Calculated properties

| formula | symmetry | case | theory | remark | result | observed |
|---|---|---|---|---|---|---|
| CuSbTe2 | R-3m, #166 | - | r2SCAN+rVV10 | - | formation energy -0.01 eV per atom | - |
| ZnGa2GeAs4 | I-42m, #121 | temperature: 300 | Boltzmann equation in PET-MAD, on a structure that the potential relaxed and DFT didn't | - | MLIP-BTE ⟨κ_lat⟩ at room temperature 25.65 W/m·K; highest principal lattice thermal conductivity at room temperature from the Peierls–Boltzmann equation with a machine-learned force field 25.68 W/m·K; smallest principal value of the MLIP-based BTE lattice thermal conductivity tensor at room temperature 25.60 W/m·K; max-to-min anisotropy ratio of the phonon thermal conductivity at room temperature from BTE calculations with a machine-learned force field 1.00; directionally averaged lattice thermal conductivity κL of the isotopically pure crystal at room temperature from the phonon BTE with an ML potential 26.45 W/m·K; mean ratio of phonon linewidth to phonon frequency at room temperature from the Boltzmann equation with MLIP force constants 0.56 % | - |
| SrFeCoGe2(103) slab | I-4m2, #119 | top layer Fe, then Ge and, on the other side, top layer Co, then Ge | r²SCAN | - | avg. surface energy γs 0.94 J/m^2; directionally averaged mean tensile surface stress f 0.0 N/m | - |
| 1T-TiSe2 | P-3m1 | - | r²SCAN | - | G 19 GPa; Young's modulus 46 GPa | - |
| Rb2Pu3O8(TeO3)2 | P-1, #2 | - | r2SCAN+U | - | V/N 17.9 Å3/atom | - |
| In3BN3P | P3m1, #156 | (11-20)-plane biaxial strain: -1% | r2SCAN+SOC | - | energy difference ΔE with respect to the unstrained lattice 2.616 meV/atom; mean in-plane stress (negative in compression) -2.865 GPa | - |
| MgPuF5 | C2/c, #15 | - | r²SCAN | - | formation energy relative to the convex hull 93 meV/atom; cohesive energy 5.28 eV per atom; calculated density 5.63 g/cm³; formation energy per atom including spin-orbit coupling -3.925 eV per atom | - |
| Mn3FeO8 | P6_3mc, #186 | - | r2SCAN+U | - | formation energy -1.64 eV per atom | - |
| Ba4SrZn5 | P4/mmm | - | r²SCAN | - | (ρλ)_max (worst transport axis) 24.7 ×10⁻¹⁶ Ω m² | - |
| HfTeSe4 | P2/m, #10 | sheet, 4-layer | PET-OMAD-S+D3(BJ) (machine-learned potential) | - | energy of cleavage 0.65 J/m^2 | - |
| MoO3 | P-1, #2 | - | HSE | - | calculated minimum vertical gap between the valence and conduction bands 2.91 eV; calculated band gap in the presence of spin-orbit coupling 2.91 eV | MoO3 (orthorhombic alpha-MoO3, Pnma): smallest direct gap = 3.2 eV (nanostructure, diffuse reflectance spectroscopy); MoO3 (orthorhombic, Pnma): band gap = 3.03 eV (powder, UV-vis diffuse reflectance) |
| M-type GdTaO4 | C2/c, #15 | - | r²SCAN | - | pressure coefficient of the band gap dE_g/dP 5.0 meV/GPa; calculated band gap volume deformation potential -0.78 eV; d ln M/d ln V 0.02; modulus of hydrostatic compression 156 GPa | - |
| ordered crystalline InGaZnO4 | - | N diffusing interstitially, 3+ charge state | r²SCAN | this method missed its lab check | activation energy for migration along [0 1 0] 0.98 eV | - |
| melt-quenched amorphous Ta0.73Si0.27Ox | - | - | r2SCAN+rVV10 | a learned potential made the glass | mass density (ρ) 5.88 g/cm³ | - |
| Tl2CuCrBr6 | Fm-3m | - | r2SCAN+U+rVV10 | - | formation energy relative to the convex hull 39 meV/atom; calculated density 6.23 g/cm³; formation energy per atom including spin-orbit coupling -0.781 eV per atom | - |
| PbAs2O6 | P-31m | (0001) surface | r²SCAN | - | E_surf 0.46 J/m^2 | - |
| SrAl2O(BO3)2 | R-3c, #167 | - | r²SCAN | - | average QTAIM atomic volume of Sr 16.8 Å³; average QTAIM atomic volume of Al 3.6 Å³; average QTAIM atomic volume of B 1.6 Å³; average QTAIM atomic volume of O 18.3 Å³ | - |
| ScCuZnIn | F-43m | - | r²SCAN | - | C11 130 GPa; C12 79.4 GPa; C44 69.1 GPa | - |
| Hf3TiC4 | Pm-3m, #221 | - | r²SCAN | - | bulk modulus K 245 GPa | - |
| paracelsian (BaAl2Si2O8) | - | electrons | r2SCAN+SOC | - | Seebeck coefficient S at T = 900 K and doping concentration 1e+18 cm⁻³ -542 μV K⁻¹; Seebeck coefficient S at T = 900 K and doping concentration 1e+19 cm⁻³ -345 μV K⁻¹; Seebeck coefficient S at T = 900 K and doping concentration 1e+20 cm⁻³ -163 μV K⁻¹ | - |
| C12H14N4O6 | P-1 | - | r2SCAN+rVV10 | - | N 2p electron count per atom (filled states) 3.3; barycentre of the filled part of the N 2p band referenced to the valence band edge Ev -5.54 eV | - |
| ZnFeAl2Te6 | P1, #1 | - | r2SCAN+rVV10 | - | net magnetic moment μ 0.00 μB/atom | - |
| CsCr(NH3)6(ClO4)2Cl2 | R-3, #148 | - | r2SCAN+U+rVV10 | - | Cr quadrupolar coupling constant CQ (absolute value) 0.054 MHz; highest nuclear quadrupole resonance frequency of chromium 0.027 MHz; principal EFG component Vzz at the N site -4.48 ×10²¹ V/m²; EFG asymmetry (N) 0.02; N quadrupolar coupling constant CQ (absolute value) 2.21 MHz; highest nuclear quadrupole resonance frequency of nitrogen 1.67 MHz | - |
| bilayer with ZrS3 on top of ZrNCl | - | - | r2SCAN+rVV10 with HSE06 band edges | - | conduction band offset ΔEc (positive if lower in ZrNCl) -0.091 eV | - |
| LiYbAlCl6 | P-31c, #163 | - | r2SCAN shifted to the HSE06 gap+SOC | - | RI at 589 nm (polarization ⊥ c) 1.83; nc(589 nm) 1.84 | - |
| Cu3TaTe4(110) with a Pt(110) overlayer | - | - | r2SCAN+rVV10 | - | shortest interatomic distance across the interface 2.48 Å; interface dipole barrier 0.313 eV | - |
| YbPdSn2 | Cmcm, #63 | - | r²SCAN | - | bulk modulus K 74 GPa | - |
| SmRuGe | Pnma, #62 | - | r²SCAN | - | formation energy -0.73 eV per atom | - |
| Bi5S8 | F-43m, #216 | - | r2SCAN+rVV10 | - | bismuth 6s density of states at the Fermi energy per eV per bismuth atom 0.11; bismuth 6p density of states at the Fermi energy per eV per bismuth atom 0.017; sulfur 3p density of states at the Fermi energy per eV per sulfur atom 0.31 | - |
| GdAsTe | Pnma, #62 | - | r²SCAN | - | V/N 26.0 Å3/atom | volume = 25.32 Å³/atom (153 K, diffraction) |
| NbO2(101) with a WSi2(001) overlayer | - | - | r2SCAN+rVV10 | this method failed a lab check: work of separation | separation work 2.18 J/m^2 | - |
| AlTaO4 | C2/m | electrons | r2SCAN+SOC | - | (S²σ/τ)_max at room temperature 12 ×10¹⁰ W/(m K² s); (S²σ/τ)_max at T = 600 K 24 ×10¹⁰ W/(m K² s); (S²σ/τ)_max at T = 900 K 33 ×10¹⁰ W/(m K² s) | - |